{"compound": "cubic barium stannate", "expt.": "smallest direct gap 3.1 eV (cubic perovskite, single crystal, optical transmission)", "method": "QSGW", "minimum vertical gap E_g,dir in qsGW [eV]": 4.63}